Computed values

When a-Si$_{0.86}$B$_{0.07}$Zn$_{0.07}$O$_{1.895}$ is calculated with DFT (r2SCAN) (remark: a learned potential made the glass), the static relative permittivity ε$_{r}$ is 4.39.
We ran an estimate of Ce³⁺'s light (PBEsol ΔSCF and a learned potential's force constants, scaled to measurement) on Gd$_{2}$Si$_{4}$CN$_{6}$ (P2$_{1}$/c) and found that its estimated Ce³⁺ 5d–4f photoluminescence (PL) energy is 2.38 eV.
We ran PET-OMAD-S (machine-learned potential) on ordered Cs$_{2}$Te$_{0.5}$Se$_{0.5}$ (P4/mmm) and found that its lowest Γ-point phonon frequency excluding acoustic modes (imaginary reported as negative) is 36.86 1/cm.
We ran DFT (r2SCAN) on Cs$_{2}$Zn$_{3}$PuF$_{12}$ (R-3m) and found that its net spin moment is 0.22 Bohr magnetons per atom.
When the (110) surface plane of Cu$_{7}$Al$_{3}$ (C2/m) (d$_{slab}$ = 7.1 Å) is calculated with hybrid DFT (HSE06) (remark: doubtful: it includes the strain energy of another functional's geometry), the surface formation energy is 1.46 J/m^2.
When PdAuSe$_{2}$ (R-3m) is calculated with DFT (r2SCAN), the L* value is 73, the a* value is 2, the b* is 1 and the C*$_{ab}$ is 2.
We ran hybrid DFT (HSE06) on MoB2 (P63/mmc) and found that its lowest Γ-point phonon frequency excluding acoustic modes (imaginary reported as negative) is 123.4 1/cm.
When electrons in Rb3IO5 (Cmcm) is calculated with HSE06 + spin-orbit coupling, the thermopower at 900 K for a doping level of 1e+18 cm⁻³ is -562 uV/K, the thermopower at 900 K for a doping level of 1e+19 cm⁻³ is -365 uV/K, the thermopower at 900 K for a doping level of 1e+20 cm⁻³ is -180 uV/K and the thermopower at 900 K for a doping level of 1e+21 cm⁻³ is -48 uV/K.